Crystal, Space group, Case, Functional, Volume per atom [Å³ per atom], experimental value
N2 Si1 Sr1, #33, -, r²SCAN, 13.6, N2 Si1 Sr1 (P21/c): volume 13.81 Å³/atom (diffraction)
I1 Ir1 La2, #166, -, LDA, 29.9, -
aluminium oxide, #33, -, PBEsol, 9.0, volume 9.03 Å³/atom (diffraction)
H6 Ir1 Na1 Pb1, #156, -, r²SCAN, 11.8, -
TiTaN2, P-3m1, -, AM05, 10.1, -
Al2 As1 Sb1, #115, -, PBE, 26.7, -
LaZrTaO6, P321, -, PBEsol, 13.7, -
Ag1 Ni2 Sn1, #225, -, LDA, 13.8, -
Al1 Cu1 Hg1 I6, #5, -, r2SCAN+rVV10, 41.8, -
CuAu-I-type Ga2SbAs, -, -, PBEsol, 25.6, -
K1 P1 Zn1, #194, -, r2SCAN+rVV10, 23.7, volume 24.48 Å³/atom (diffraction)
Na3As-type lithium phosphide, -, -, r²SCAN, 14.5, "volume 14.63 Å³/atom (167 K, diffraction)"
Cr1 F6 Zn1, #148, -, r2SCAN+U, 11.9, -
Ni3Bi2Se2, R-3c, -, r²SCAN, 19.3, Ni3Bi2Se2 (C2/m): volume 19.37 Å³/atom (diffraction)
aluminum arsenide, -, at p = 4 GPa, MACE-MPA-0 (machine-learned potential), 22.4, AlAs (F-43m) at ambient pressure: volume 22.67 Å³/atom (diffraction)
CsCl-type CuPd, -, -, PBE, 13.7, volume 13.34 Å³/atom (diffraction)
spinel zinc aluminum selenide, -, -, PBE, 21.8, ZnAl2Se4 (I-4): volume 23.58 Å³/atom (diffraction)
Si2GeSn, P-4m2, -1.5% biaxial strain in the (001) plane, PBEsol, 23.6, -
Co3 Zn1, #194, -, PBE, 11.5, -
Zr2NbB6, R-3m, -, PBEsol, 9.7, -
D022 niobium trialuminide, -, -, PBE, 16.0, -
AgInTe2, I-42d, -, HSE06+D3, 32.3, volume 33.02 Å³/atom (diffraction)
Al1 B4 Ga1 N6, #6, superlattice with 2/2 periodicity, MACE-MPA-0 (machine-learned potential), 7.6, -
rock-salt indium monotelluride, -, -, r²SCAN, 30.2, volume 29.22 Å³/atom (diffraction)